Simulation summary

Task: estimate the HSE06 result for K₂Na₂Cu₄Te₃Se (space group Cm).
Answer: calculated energy gap 1.22 eV

Task: estimate the rMS-RPBEl result for Al₂BP₃ (space group Imm2).
Answer: atomic volume 17.6 Å³ per atom

Q: What does HSE06 give for ZrGeO₄ (space group Cmmm) ((001) in-plane biaxial strain of +0.75%)?
A: The calculated minimum direct band gap is 3.102 eV, the strain energy Es is 1.380 meV/atom and the mean in-plane stress (negative in compression) is 2.858 GPa.

Q: What does r2SCAN give for Li₃NbO₄ (space group Pmn2₁)?
A: The NLO coefficient d_powder is 1.01 pm/V, the maximum SHG coefficient d for parallel pump and harmonic polarizations is 1.17 pm/V and the Miller's delta is 0.114 pm/V.

Task: estimate the r2SCAN+rVV10 result for C6H11NO3 (space group P21).
Answer: density of states effective mass for electrons 8.1 mₑ, electron effective density of states (Nc) at 300 K 5.8e+20 per cm³, splitting between the lowest and second-lowest conduction bands 0.12 eV, effective hole mass 27 mₑ, hole DOS effective mass 18 mₑ and Nv at 300 K 2e+21 per cm³

Task: estimate the r2SCAN+rVV10 result for SnP₂O₆ (100) (space group P2₁/c) (Sn termination above O).
Answer: work of cleavage 15.5 meV Å⁻² and direction-averaged surface stress (tensile positive) 0.3 N/m

Task: estimate the r2SCAN+rVV10 with HSE06 band edges result for trigonal CaO₂H₂(0001) on cubic LiCl(100).
Answer: valence band offset of the film with respect to the substrate 1.61 eV and conduction band offset of the film with respect to the substrate -0.138 eV

Q: What does PBE0 give for KZn₂BO₃Cl₂ (space group R32) ((0001) in-plane biaxial strain of +0.75%)?
A: The lowest optical-branch frequency at the BZ center (negative for an imaginary mode) is 47.32 cm^-1.

Experimentally, TmZn (Pm-3m) has a = 3.514 Å (diffraction).
Task: estimate the RPBE result for B2 TmZn.
Answer: a-axis lattice constant 3.565 Å

Task: estimate the r2SCAN+rVV10 result for B3 BeTe(100) covered by cubic PdCu₃(100) (remark: this method failed a lab check: work of separation).
Answer: ideal work of separation 1.81 J/m2

Q: What does r2SCAN give for BaGa₂Ge₂O₈ (space group P2₁/c)?
A: The band gap pressure coefficient is 31.7 meV/GPa, the calculated dE_g/d ln V is -1.95 eV, the calculated direct band gap deformation potential ∂Eg,dir/∂ln V is -1.95 eV and the bulk modulus is 61.5 GPa.

Task: estimate the r2SCAN result for Sr₃Au₂Sn₇ (space group P2/m).
Answer: σ_abs/V for a small spherical nanoparticle in water at λ = 400–700 nm 18 μm²/μm³ and σ_abs/V for a small spherical nanoparticle in water at λ = 700–1350 nm 4.0 μm²/μm³

Measurements on CrF3 (R-3c) find a density of 3.78 g/cm³ (specific gravity, anhydrous).
Task: estimate the r2SCAN+U result for CrF₃ (space group Cmcm).
Answer: ρ 3.28 g/cm³ and energy relative to competing phases 11 meV/atom

Q: What does r2SCAN give for MnPt5Cu2 (space group I4/mmm) (remark: metallic, and in good metals electrons carry most of the heat)?
A: The B/G is 2.65, the longitudinal wave velocity is 4.41 km/s, the shear sound velocity is 2.21 km/s, the average sound speed v_avg is 2.48 km/s, the Debye temperature TD is 305 K and the minimal lattice thermal conductivity (k_min) is 0.84 W/mK.

Task: estimate the r2SCAN+SOC result for Sc₃GeS₂ (001) (space group Immm) (11.2 Å slab).
Answer: work function φ 2.63 eV

Task: estimate the r2SCAN+rVV10 result for Tl₃Mn₂ZrSe₆ (space group C2/m).
Answer: electronic density of states at the Fermi level N(EF) 0.31 per eV per atom